Calculated properties

With DFT-r2SCAN, we obtain for Mg4 Rh4 Y3 (Immm) a density of states at the Fermi level of 0.38 per eV per atom.
Calculations on Au1 Mg2 Pd1 (Fm-3m) with DFT-r2SCAN yield a Pd 4d orbital occupancy per atom of 9.7, an occupied Pd 4d band center relative to the Fermi level of -2.97 eV, an Au 5d orbital occupancy per atom of 9.8 and an occupied Au 5d band center relative to the Fermi level of -5.23 eV.
Calculations on Cs8AmO6 (R-3) with r2SCAN+rVV10 yield a conduction-band effective mass parallel to the ab plane of 0.79 m_0 and an effective electron mass in the c direction of 0.49 m_0.
Calculations on Ga1 Nb1 S2 (P-6m2) with DFT-HSE06 yield a theoretical energy band gap of 0.00 eV.
Calculations on Al4 Hf1 Zr1 (F-43m) with PBEsol + SOC yield a λ_e-ph of 0.08, a percentage of the electron-phonon coupling constant λ from the three lowest branches of 27 %, a superconducting critical temperature T_c of 0.00 K, an anisotropic superconducting transition temperature of 0.00 K, a phonon-enhanced Sommerfeld coefficient of 3.4 mJ/(K² mol of formula units) and a spin-summed Fermi-level DOS of 0.22 per eV per atom.
Calculations on a Pb_Sc center (site 2 of 3) in N6 Sc5 Y1 (P4/mmm) (1 in 20) with DFT-HSE06 (remark: doubtful: it includes the strain energy of another functional's geometry) yield an energy of substitution of 7.70 eV.
Calculations on Al1 Au4 Zn2 (I4/mmm) (+2.4% biaxial strain in the (001) plane, other dimensions held) with DFT-r2SCAN yield an electronic density of states near the Fermi level (within about 0.2 eV) of 0.281 states/eV per atom and an average in-plane normal stress (+ tensile, − compressive) of 5.535 GPa.
Calculations on a Fe_i center in 2H-WSe2 with r2SCAN+rVV10 with HSE06 band edges yield a (0/+) charge transition level above the VBM of 1.00 eV, a (0/+) charge transition level below the CBM of 0.50 eV, a (-/0) charge transition level above the VBM of 1.35 eV and a (-/0) charge transition level below the CBM of 0.15 eV.
Calculations on the (116) surface of CuGa2AsTe2 (I-4m2) with r2SCAN+rVV10 yield a surface energy σ of 0.59 J m⁻².
Calculations on B2 CoFe (+4.5% biaxial strain in the (110) plane) with EAM (force field) yield a mean atomic volume of 12.0 Å³/atom. Experiment gives unstrained CoFe (Pm-3m) a volume of 11.66 Å³/atom (diffraction).
Calculations on Cd1 Hg2 Se1 Te2(010) surface (Cmc21) with DFT-r2SCAN yield a surface energy σ of 0.18 J m⁻².
With r2SCAN + SOC, we obtain for electrons in Ge1 Te4 Zn2 (I-42m) (remark: The undoped crystal's own electrons and holes change the coefficient by 10 μV/K or more up to 10¹⁸ per cm³ at 600 K and up to 10¹⁹ at 900 K, and the second set's often at heavier doping and lower temperature too. Those values hang on the gap, and on giving electrons and holes the same relaxation time. r2SCAN usually makes a gap too narrow. HSE06 gives these bands a gap of 0.88 eV) an absolute Seebeck coefficient S(T = 300 K) at doping level N = 1e+18 cm⁻³ of -402 μV K⁻¹, an absolute Seebeck coefficient S(T = 300 K) at doping level N = 1e+19 cm⁻³ of -212 μV K⁻¹, an absolute Seebeck coefficient S(T = 300 K) at doping level N = 1e+20 cm⁻³ of -82 μV K⁻¹ and an absolute Seebeck coefficient S(T = 300 K) at doping level N = 1e+21 cm⁻³ of -33 μV K⁻¹.
With DFT-r2SCAN, we obtain for Ag6 Ca1 Mg6 (Immm) a CIE L* of 94, a CIE a* of -2, a b* of 8 and a chroma (C*_ab) of 8.
With PET-MAD-S 1.6+D3(BJ) (machine-learned potential), we obtain for Ni1 Sb1 Y1 (F-43m) (-2.4% biaxial strain in the (001) plane) a strain-induced change in total energy of 17.74 meV atom⁻¹ and an average in-plane normal stress (+ tensile, − compressive) of -6.047 GPa.
With DFT-r2SCAN, we obtain for La2 Rh3 Sb2 (I213) a mean atoms-in-molecules (AIM) basin volume for La of 22.1 Å^3, a mean atoms-in-molecules (AIM) basin volume for Rh of 20.9 Å^3 and a mean atoms-in-molecules (AIM) basin volume for Sb of 29.6 Å^3.
Calculations on ordered YInSe0.5S1.5 (P3m1) with r2SCAN+rVV10 shifted to the HSE06 gap yield a n_∞ of 2.80, an optical permittivity ε_opt of 7.82, a 589 nm refractive index of 3.13, a long-wavelength Δn of 0.108, an optical anisotropy Δn (589 nm) of 0.116 and an optical absorption edge at 1 μm⁻¹ (direct transitions only) of 2.53 eV.
Calculations on a Pnma FeB(210)/Fm-3m LiF(100) junction with r2SCAN+rVV10 (remark: this method failed a lab check: work of separation) yield a W_sep of 0.41 J m⁻².
With DFT-r2SCAN, we obtain for Hf1 Mo1 O6 Sn1 (P42nm) a splitting between the top valence band and the next same-spin band of 0.00 eV.
With DFT-r2SCAN, we obtain for Al2 Cu2 Ni3 (C2/m) a Ni 3d PDOS at E_F (states/eV/Ni atom) of 0.68, a Cu 3d PDOS at E_F (states/eV/Cu atom) of 0.093 and an Al 3p PDOS at E_F (states/eV/Al atom) of 0.28.
Calculations on B3 Sc1 V1 (Cmcm) with DFT-r2SCAN yield a wavelength of the reflectance dip of 480 nm and a reflectivity at the dip of 46 %.
Calculations on Cd1 Cs1 Dy1 Se3 (Cmcm) with DFT-HSE06 (remark: 4f levels left out) yield a theoretical smallest direct gap of 3.12 eV. When it is measured, the band gap is 2.51 eV (single crystal, (001) face).
Calculations on Mo5 W1 (C2/m) with DFT-r2SCAN yield an elastic stiffness C46 of -0.5 GPa.
With r2SCAN+rVV10 with HSE06 band edges, we obtain for P-4m2 CdZnTe2(100) [zincblende (110)] on Pnnm OsSb2(110) a valence band lineup (CdZnTe2 measured from OsSb2) of 0.27 eV and a conduction band lineup (CdZnTe2 measured from OsSb2) of 0.92 eV.
Calculations on Mo2 O12 P3 Sr1 (P-1) with r2SCAN+U and HSE06 yield a static dielectric constant κ of 9.5.